r2SCANh run on huntite-type YAl3(BO3)4 finished: bulk modulus B0 = 210 GPa
r2SCAN+rVV10 run on CrSn3Se6 (No. 146) finished: bulk modulus B0 = 58 GPa
GGA-PBEsol run on CaSc2O4 (No. 227) finished: bulk modulus B0 = 144 GPa
r2SCAN+rVV10 run on Au3Sb2Te2 (P-1) finished: bulk modulus B0 = 40 GPa
r²SCAN run on NiCuZn2 (No. 123) finished: bulk modulus B0 = 149 GPa
r2SCAN+rVV10 run on Ba3Sr3As2P4 (No. 189) finished: bulk modulus B0 = 44 GPa
r²SCAN run on Y2AgIn (P4/mmm) finished: bulk modulus B0 = 67 GPa
r²SCAN run on Ho2O2(CN2) (No. 164) finished: bulk modulus B0 = 137 GPa
SevenNet-0 (machine-learned potential) run on LiSc2OsO6 (No. 14) finished: bulk modulus B0 = 86 GPa
r²SCAN run on Cs2KAgF6 (No. 225) finished: bulk modulus B0 = 37 GPa
r²SCAN run on ZrTaAl2 (No. 62) finished: bulk modulus B0 = 129 GPa
GGA-PBEsol run on Ga5AlP2As4 (R3) finished: bulk modulus B0 = 75 GPa
r²SCAN run on TaWN2 (No. 12) finished: bulk modulus B0 = 332 GPa
r²SCAN run on Ta2Ir2InSb (I-42d) finished: bulk modulus B0 = 195 GPa
r²SCAN run on BaGa4Al3 (No. 123) finished: bulk modulus B0 = 58 GPa
r2SCAN+rVV10 run on LaAlSe3 (C2/m) finished: bulk modulus B0 = 56 GPa
PET-OMAD-S (machine-learned potential) run on Li3LaAg4 (R-3m) finished: bulk modulus B0 = 42 GPa
r²SCAN run on PaHfCo2 (No. 11) finished: bulk modulus B0 = 159 GPa
r²SCAN run on Y8C3O2 (No. 12) finished: bulk modulus B0 = 85 GPa
r2SCAN+rVV10 run on MgSb2F12 (No. 5) finished: bulk modulus B0 = 28 GPa
r²SCAN run on K2Ag2GeS4 (No. 70) finished: bulk modulus B0 = 25 GPa
r2SCAN+rVV10 run on CuInSiTe4 (No. 82) finished: bulk modulus B0 = 34 GPa
PET-OMat-S (machine-learned potential) run on Hf4Ta3WSi4 (No. 121) finished: bulk modulus B0 = 167 GPa
r²SCAN run on VMoO2 (No. 166) finished: bulk modulus B0 = 247 GPa
r2SCAN+rVV10 run on Ag2CuVTe4 (P-42m) finished: bulk modulus B0 = 26 GPa
r²SCAN run on ReBO4 (No. 141) finished: bulk modulus B0 = 267 GPa
r2SCAN+U run on In3CrO6 (No. 148) finished: bulk modulus B0 = 179 GPa
r2SCAN+rVV10 run on Sr2N (R-3m) finished: bulk modulus B0 = 28 GPa; vs lab value: bulk modulus 33 GPa (synchrotron powder XRD in a diamond-anvil cell at room temperature)
rVV10 run on LaHTeSe (No. 6) finished: bulk modulus B0 = 37 GPa
r²SCAN run on Zr6Ge2Si (No. 189) finished: bulk modulus B0 = 128 GPa
vdW-DF run on Mg2Zn2SeTe3 (P-4m2) finished: bulk modulus B0 = 39 GPa
HISS run on Na2MnSnI6 (R3) finished: bulk modulus B0 = 20 GPa